Simulation summary

1. amorphous Sb48Ge17Te35: r2SCAN+rVV10 (remark: a learned potential made the glass; its conductivities tend to be high) Cahill-Pohl minimum thermal conductivity at 300 K 0.28 W/(m K), Cahill-Pohl minimum thermal conductivity at high temperature 0.28 W/(m K), longitudinal speed of sound 2.46 km/s, transverse speed of sound 1.34 km/s
2. Lu2Rh3Cd in P-3m1, #164: r²SCAN states at the Fermi level per eV per atom of its element (Lu 5d) 0.19, states at the Fermi level per eV per atom of its element (Lu 4f) 0.002, states at the Fermi level per eV per atom of its element (Rh 4d) 0.12, states at the Fermi level per eV per atom of its element (Cd 4d) 0.006
3. LiAgGa2Te4 in I-4: r2SCAN+rVV10 distance to the next valence band 0.07 eV
4. gallium sesquisulfide in Cmc21, #36: r2SCAN+rVV10 volume 21.6 Å³/atom; vs measured: Ga2S3 (Cc): volume 21.34 Å³/atom (294 K, diffraction)
5. zinc tungsten oxide in I41/a, #88: HSE06+BSE binding energy of the lowest direct exciton 0.489 eV, refractive index at 589 nm with excitons 2.298; vs measured: ZnWO4 (P2/c): refractive index 2.2
6. delafossite silver aluminum oxide in R-3m, #166, at T = 300 K: r²SCAN lattice thermal conductivity 43 W/(m K), isotopically pure lattice thermal conductivity 44 W/(m K), lattice thermal conductivity in 100 nm grains 27 W/(m K), lattice thermal diffusivity 16 mm²/s, isochoric heat capacity 2.76 MJ/(m³ K), heat capacity weighted anharmonic linewidth percent of frequency 0.87
7. NaScP2S6 in Fdd2: r²SCAN elastic constant (C44) 14.5 GPa, elastic constant (C55) 5.0 GPa, elastic constant (C66) 12.4 GPa
8. Hg4BeSe5 in I-4, #82, Al-on-Be substitution, in the growth limit that most favours this defect: r2SCAN+rVV10 with HSE06 band edges (remark: Its formation energy is below zero at every Fermi level, so either the crystal takes up this defect in bulk, or a competing phase that would limit it isn't listed) formation energy with Fermi level in mid gap -0.56 eV